Calculated properties

According to r2SCAN, intermetallic CoPd12Cu6 (R-3) has a field gradient Vzz (Co) of -1.13 ×10²¹ V/m², a field gradient's asymmetry (Co) of 0.87, a quadrupole coupling size (Co) of 11.5 MHz, a highest NQR line (Co) of 2.25 MHz, a field gradient Vzz (Cu) of -0.60 ×10²¹ V/m² and a field gradient's asymmetry (Cu) of 1.

According to r2SCAN, the barium chromium nitride Ba8Cr3N8 (C2/m) has an elastic constant (C44) of 22.0 GPa, an elastic constant (C55) of 22.1 GPa, an elastic constant (C66) of 23.4 GPa, an elastic constant (C15) of 4.7 GPa, an elastic constant (C25) of -0.8 GPa and an elastic constant (C35) of 4.1 GPa.

According to r2SCAN, SbP4O12 (C2/c) has a volume of 13.4 Å³ per atom.

According to r²SCAN+rVV10, C24H26CuO4 (P-1) has a net moment of 0.02 μB per atom.

According to HSE06, Se on S's site next to Ta on Mo's site in 2H-MoS2 (P63/mmc) has a binding energy (positive if they attract) (Fermi level at the valence band's top) of -0.06 eV, a binding energy (positive if they attract) (Fermi level at mid-gap) of -0.06 eV, a binding energy (positive if they attract) (Fermi level at the conduction band's bottom) of -0.06 eV and a binding energy (positive if they attract) (between neutral defects) of -0.06 eV.

At the r²SCAN+rVV10 level, the tin iridium sulfide SnIr2S5 (P2/m) shows a mean electron mass of 1.40 electron masses.

According to HSE06, the (Te_As + C_As) complex in CuAu-I ordered In0.5Ga0.5As (modeled as an ordered alloy) (remark: shallow levels aren't counted) has an only stable charge of 0 e.

According to r2SCAN, the tungsten iron boride WFeB2 (Pnma) has a calculated band gap of 0.00 eV.

According to r2SCAN, the lanthanum indium nitride La9In3N2 (P-3m1) has a density of 6.64 g/cm³.

According to a hybrid's calculation of manganese's light (HSE06 ΔSCF on r²SCAN+U's structure, scaled to measurement), the calcium zirconium oxide Ca6ZrO8 (Fm-3m) has an energy of Mn²⁺'s emission of 2.102 eV.

According to optB88-vdW, Sr2HfNbSe6 (P4/mmm) has an energy of formation of -1.39 eV per atom.

At the r2SCAN level, Y3Ga5SiO14 (P3) shows a bulk over shear modulus of 3.86, a longitudinal sound speed of 6.10 km/s, a transverse sound speed of 2.68 km/s, a mean sound speed of 3.02 km/s, a Debye temperature of 394 K and a minimum lattice thermal conductivity of 1.2 W/(m K).

At the r2SCAN level, the calcium bismuth indium oxide CaBi2InO6 (R3) shows an electrons per atom (filled shells, Bi 6s) of 1.6, a band centre from the valence band top (filled shells, Bi 6s) of -8.92 eV, an electrons per atom (filled shells, Bi 6p) of 1.3, a band centre from the valence band top (filled shells, Bi 6p) of -4.30 eV, an electrons per atom (filled shells, In 5s) of 0.6 and a band centre from the valence band top (filled shells, In 5s) of -5.63 eV.

According to r²SCAN+rVV10, a (10-10)-oriented surface of hexagonal Li2O2 (P63/mmc) has a surface energy of 0.85 J/m².

According to HSE06, the iron gallium nitride Fe6Ga2N (Fm-3m) has a density of states within about 0.2 eV of the Fermi level of 0.257 states/eV per atom, a spin polarisation near the Fermi level of -17.39 % and a largest spin moment on one atom of 3.176 μB.

At the r2SCAN level, ordered Mg0.5Zn0.5Cu (Fm-3m) shows a wavelength (dip in reflectance) of 520 nm and a reflectance (dip in reflectance) of 34 %.

According to r²SCAN+rVV10, the hexagonal MnSb(10-11)/hexagonal MoTe2(0001) interface has a shortest distance across of 2.74 Å and an interface dipole of -0.56 eV.

According to MGGAC, ordered KMgP0.5Sb0.5 (P4mm) has a mean electron mass of 0.37 electron masses.

In experiments on Cr2O3 (R-3c), the C33 is 362 GPa (single crystal) and the C44 is 159 GPa (single crystal). According to r²SCAN+D3, eskolaite (Cr2O3) has an elastic constant C33 of 362 GPa, an elastic constant C44 of 159 GPa and an elastic constant C66 of 107 GPa.

At the r2SCAN level, the yttrium nickel germanide Y2Ni3Ge (P63/mmc) shows a reflectance (450 nm) of 53 %, a reflectance (550 nm) of 53 %, a reflectance (633 nm) of 55 % and a reflectance (650 nm) of 55 %.

When unstrained PdCu4 (P42/m) is measured, the volume is 12.44 Å³/atom (diffraction). According to MACE-MPA-0 (machine-learned potential), intermetallic PdCu4 (I4/m) (+2.25% strain applied along the [001] axis) has a volume of 12.8 Å³ per atom.

According to r²SCAN+U, TlCr2HfO8 (P2/c) has a site moments (Cr) of 0.44 μB.

According to HSE06, Ac2S3 (Pnma) has an energy of formation of -2.43 eV per atom.

Experiment gives unstrained LiInO2 (tetragonal, I41/amd) a band gap of 4.0 eV (powder, UV-vis diffuse reflectance). At the HSE06 level, the lithium indium oxide LiInO2 (P3m1) (in the LiTlO2 lattice) shows a calculated band gap of 3.45 eV.

According to r²SCAN+rVV10, a (111)-oriented surface of strontium zinc sulfide Sr2ZnS3 (Pnma) has a surface energy of 0.79 J/m².

According to r²SCAN+U, piemontite (Ca2MnAl2Si3O12(OH)) has a largest spin moment within a sphere of 3.31 μB.

At the G0W0 with spin-orbit coupling level, ordered Ga0.5Al0.5Te0.5S0.5 (R3m) shows a calculated band gap of 1.40 eV.

According to PET-MAD-S 1.6 (machine-learned potential), Pb5CdSe3Te3 (P3m1) (-4.5% (11-20) biaxial strain) has an energy relative to the unstrained cell of 27.30 meV/atom and a mean in-plane stress, positive in tension of -3.482 GPa.

At the PBEsol+U level, double perovskite Ca2CoReO6 shows a static permittivity of 22.1.

According to r²SCAN+rVV10, intermetallic SrAl (R-3m) has a quadrupole coupling size (Al) of 5.84 MHz and a highest NQR line (Al) of 1.75 MHz.

At the r2SCAN level, Y2FeNi3Ge4 (P-4m2) shows an elastic constant (C11) of 205 GPa, an elastic constant (C12) of 68.7 GPa, an elastic constant (C13) of 102 GPa, an elastic constant (C33) of 182 GPa, an elastic constant (C44) of 64.1 GPa and an elastic constant (C66) of 42.4 GPa.

According to HSE06, InPuO4(OH)2 (P-1) has a calculated least direct gap of 3.10 eV.